First-principles data

We ran r2SCAN+rVV10 on C10H16N2S4 (P-1) and found that its S 3p electron count per atom (filled states) is 4.1 and its VBM-referenced center of mass of the occupied S 3p partial DOS is -2.38 eV.
When Ca3Pd2Sb2 (Pbcm) is calculated with r²SCAN, the principal component of the electric field gradient at the palladium site is 20.2 ×10²¹ V/m², the Pd-site field-gradient asymmetry parameter is 0.06, the magnitude of the Pd quadrupole coupling constant is 322 MHz and the highest Pd NQR frequency is 96.7 MHz.
When rhombohedral EuNpO4 (R-3m, no. 166) is calculated with r²SCAN, the net magnetic moment μ is 1.33 μB per atom.
When monoclinic CoRhAs2 (P2_1/m, no. 11) is calculated with r²SCAN, the Js is 0.14 T and the spin polarisation P(EF) is 36 %.
We ran MACE-MPA-0 (machine-learned potential) on zinc-blende beryllium sulfide (-1% equibiaxial strain in (111)) and found that its strain energy is 2.306 meV per atom and its mean in-plane stress (negative in compression) is -2.655 GPa.
When a vacancy on the As sublattice in rhombohedral SrLaAsSe (R3m, no. 160) is calculated with DD-RSH-CAM (remark: further charges may be stable), the transition level ε(3+/2+) measured from the VBM is 0.47 eV, the transition level ε(3+/2+) measured down from the CBM is 0.99 eV, the transition level ε(2+/+) measured from the VBM is 1.34 eV, the transition level ε(2+/+) measured down from the CBM is 0.12 eV, the transition level ε(+/0) measured from the VBM is 1.45 eV and the transition level ε(+/0) measured down from the CBM is 0.02 eV.
When monoclinic Ge3S4Te2 (C2/m, no. 12) is calculated with HSE06+D3(BJ), the V/N is 22.6 Å³/atom.
We ran PBEsol on rhombohedral NaLi2BiCl6 (R3, no. 146) and found that its C13 is 14.82 GPa, its C33 is 33.14 GPa, its C44 is 10.14 GPa, its polycrystalline Poisson's ratio ν (Hill average) is 0.307, its polycrystalline P-wave velocity is 3.337 km s⁻¹ and its polycrystalline transverse sound velocity is 1.760 km s⁻¹.
We ran r2SCAN+rVV10 on a film of Pd(111) on β-NaFeO2-structured LiGaO2(010) (remark: this method failed a lab check: a work of adhesion's change between two substrates) and found that its work of separation W_sep is 1.35 J/m^2, its work of adhesion Wad (at most 2γ_metal) is 1.35 J/m^2 and its contact angle θ is 107 °.
As measured, ZnCN2 (I-42d) has a volume of 13.16 Å³/atom (293 K, diffraction). We ran HSE06 on ZnCN2 (R-3m) and found that its V/N is 10.8 Å³/atom.
When orthorhombic ZnPt2O5 (Pnma, no. 62) (temperature: 300) is calculated with Boltzmann equation in r2SCAN, the average κL (r2SCAN, 300 K) is 25.8 W/(m K), the 300 K lattice thermal conductivity (LTC) in the lowest-κ direction from r2SCAN Boltzmann transport calculations is 3.93 W/(m K), the κL,max/κL,min at 300 K (r2SCAN, BTE) is 15.05, the average frequency-normalised phonon linewidth at 300 K (Boltzmann transport, r2SCAN) is 0.59 % and the off-diagonal share of the lattice thermal conductivity at 300 K from r2SCAN Boltzmann transport is 1.24 %.
When tetragonal LuOI (lutetium oxyiodide) (P4/nmm, no. 129) (temperature: 300 K) is calculated with r2SCAN+rVV10, the κ-weighted median phonon group velocity for transport along the most conductive direction is 2.0 km s⁻¹ and the median relaxation time τ of the heat carriers in the direction of maximum thermal conductivity is 3.8 ps.
We ran PBEsol on CSi7 (Pmm2) (remark: without LO-TO splitting) and found that its maximum zone-center phonon frequency (no LO-TO splitting) is 698 cm⁻¹.
We ran PBEsol+SOC on Fe3GaAl2 (P4/mmm) and found that its DOS near EF (about ±0.2 eV) is 1.078 states/eV per atom, its maximum spin magnetic moment on a single atom is 0.779 μ_B and its magnitude of the largest atomic orbital magnetic moment is 0.043 μ_B.
When monoclinic LiTlSnS2 (C2/m, no. 12) is calculated with r2SCAN+rVV10, the hole mass along an axis tilted 20° from [10−1] is 0.15 m_e, the hole mass along an axis tilted 7° from [101] is 0.83 m_e and the hole effective mass along b is 1.1 m_e.
We ran r2SCAN+U on SrDy2CuO5 (Pnma) and found that its principal component of the electric field gradient at the strontium site is 7.67 ×10²¹ V/m², its Sr-site field-gradient asymmetry parameter is 0.61, its magnitude of the Sr quadrupole coupling constant is 56.5 MHz, its highest Sr NQR frequency is 9.13 MHz, its principal component of the electric field gradient at the copper site is -13.6 ×10²¹ V/m² and its Cu-site field-gradient asymmetry parameter is 0.02.
We ran HSE06+D3(BJ) on monoclinic C8H4N2S2 (P2_1/c, no. 14) and found that its computed smallest direct gap is 3.786 eV and its harmonic mean of the directional hole effective masses is 2.330 m_e.
When MnRhZn6 (P-6m2) is calculated with r²SCAN, the real relative permittivity (n² − k²) at 633 nm is 0.49 and the imaginary part of the relative permittivity at 633 nm is 16.
We ran r²SCAN on cubic Nb2RuCu (Fm-3m, no. 225) and found that its DOS near EF (about ±0.2 eV) is 1.218 states/eV per atom, its ⟨vF⟩ is 2.677 10⁵ m/s, its free-carrier plasma energy averaged over all directions is 4.847 eV and its (ρλ)_avg over directions is 7.317 10⁻¹⁶ Ω m².
We ran r²SCAN on the 189Os Mössbauer spectrum of cubic MgTaOsAl (F-43m, no. 216) and found that its Os IS (vs. 189Ir source) is -0.69 mm/s and its osmium nuclear quadrupole coupling e²Qq is 0.00 mm/s.
We ran PBEsol+DMFT on MnN (I4/mmm) (+1% biaxial strain in the (001) plane) and found that its computed energy gap is 0.00 eV.
We ran r2SCAN with HSE06 band edges on a vacancy on the Na sublattice in orthorhombic Na2UO2(P2O7) (Pna2_1, no. 33) (on the 4a site, fractional coordinates 0.03, 0.02, 0) (remark: further charges may be stable) and found that its ZPL energy for electron capture by the 0 charge state is 2.77 eV, its relaxation energy E_rel (electron capture, initial charge 0) is 1.10 eV, its average phonon energy for electron capture in charge state 0 is 87 meV, its lower bound on the HR factor for electron capture at charge 0 is 12.7, its classical energy barrier to non-radiative electron capture by the defect in charge state 0 is 0.63 eV and its peak photon energy emitted if electron capture by the 0 charge state is radiative is 1.66 eV.
When monoclinic Cs2CdThO4 (P2/m, no. 10) is calculated with r²SCAN, the VB1–VB2 splitting is 0.00 eV.
We ran r²SCAN on Hf4Co3Ni (R-3m) and found that its principal component of the electric field gradient at the nickel site is 0.22 ×10²¹ V/m², its Ni-site field-gradient asymmetry parameter is 0.00, its magnitude of the Ni quadrupole coupling constant is 0.847 MHz and its highest Ni NQR frequency is 0.424 MHz.
We ran r²SCAN on orthorhombic BaSrGa4O8 (Imm2, no. 44) and found that its position of the strongest infrared absorption band is 651 cm⁻¹, its maximum IR mode intensity is 968 km/mol, its sum of IR intensities is 7560 km/mol and its highest polar LO phonon frequency is 819 cm⁻¹.
When TlBi2FeO6 (P21/c) is calculated with r2SCAN+U, the shortest Fe–O distance is 2.03 Å, the shortest Bi–O distance is 2.20 Å and the shortest Tl–O distance is 2.28 Å.
We ran r²SCAN on tetragonal Sc2ZrIr3 (P4/mmm, no. 123) and found that its 3d-projected local density of states at the Fermi level per eV per scandium atom is 0.20, its 4d-projected local density of states at the Fermi level per eV per zirconium atom is 0.73 and its 5d-projected local density of states at the Fermi level per eV per iridium atom is 0.27.
When cubic NiTiF6 (Fm-3m, no. 225) is calculated with r2SCAN+U, the shortest Ti–F distance is 1.87 Å and the shortest Ni–F distance is 1.99 Å.
We ran r²SCAN on Y4Mg5In (C2/m) and found that its Js is 0.010 T and its spin polarisation P(EF) is 11 %.
We ran r2SCAN+rVV10 on a Ti2AlN(0001)/Li3Sb(110) junction, lattice match 4 and found that its minimum distance across the interface d_min is 2.71 Å and its interface dipole is 1.52 eV.
We ran HSE06 + spin-orbit coupling on mobile electrons in monoclinic SrZrV2O8 (C2/m, no. 12) and found that its Seebeck coefficient (1e+18 cm⁻³ doping, 900 K) is -671 μV K⁻¹, its Seebeck coefficient (1e+19 cm⁻³ doping, 900 K) is -473 μV K⁻¹, its Seebeck coefficient (1e+20 cm⁻³ doping, 900 K) is -277 μV K⁻¹ and its Seebeck coefficient (1e+21 cm⁻³ doping, 900 K) is -97 μV K⁻¹.
We ran r²SCAN on monoclinic Au4In2Si (P2_1/m, no. 11) and found that its computed energy gap is 0.00 eV.